Calculated properties

Compound & Symmetry & Case & Functional & Remark & Result \\
\hline
Tl2UTe2Br2 & P-1, no. 2 & - & r2SCAN+rVV10 & - & hole mass (at 5° from [1−11]) 2.2 m_e; hole mass (at 31° from a) 11 m_e; hole mass (at 22° from [011]) 42 m_e \\
Rb4Cd3Cl10 & I4/mmm, no. 139 & - & r2SCAN+rVV10 & - & volume 28.9 Å³/atom \\
BaPdIn & P2_13, no. 198 & - & r²SCAN & - & states at the Fermi level 0.57 per eV per atom \\
Ba2AlGeP & P2_1/m, no. 11 & - & PET-OMat-S (machine-learned potential) & - & shear modulus (Hill average) 12.70 GPa; Young's modulus (Hill average) 32.99 GPa; Poisson's ratio (Hill average) 0.298; longitudinal speed of sound in a polycrystal 3.314 km/s; transverse speed of sound in a polycrystal 1.777 km/s; elastic Debye temperature 183.3 K \\
In5AlP4As2 & P3m1, no. 156 & - & GFN1-xTB (tight binding) & without LO-TO splitting & top optical phonon 467 cm-1 \\
K2ZnCl2F2 & I4/mmm & - & a hybrid's calculation of manganese's light (HSE06 ΔSCF on r2SCAN+U's structure, scaled to measurement) & - & energy of Mn²⁺'s emission 2.213 eV \\
amorphous Si90Ge10 oxide & - & - & r2SCAN+rVV10 & a learned potential made the glass & mean Born charge (Ge) 3.17 e; mean Born charge (O) -1.59 e; mean Born charge (Si) 3.20 e \\
half-Heusler GdNiSb & - & - & r2SCAN and HSE06 & - & elastic constant (C11) 202 GPa; elastic constant (C12) 42.1 GPa; elastic constant (C44) 45.4 GPa \\
CsAuSeS & P2/m, no. 10 & 4 + 4 superlattice & sX-LDA & - & calculated band gap 1.49 eV \\
Mg5ZnTe6 & P-31m, no. 162 & +2% uniaxial strain along [0001], other dimensions held & SG4 & - & lowest optical phonon at the zone centre (negative if imaginary) 49.80 cm⁻¹ \\
Ba2RhNpS6 & C2/m, no. 12 & - & r²SCAN & - & band centre from the valence band top (filled shells, Np 5f) -1.16 eV; electrons per atom (filled shells, S 3p) 4.7; band centre from the valence band top (filled shells, S 3p) -2.42 eV \\
Sr3Pt & P6322 & - & r²SCAN & - & energy of formation -0.57 eV/atom \\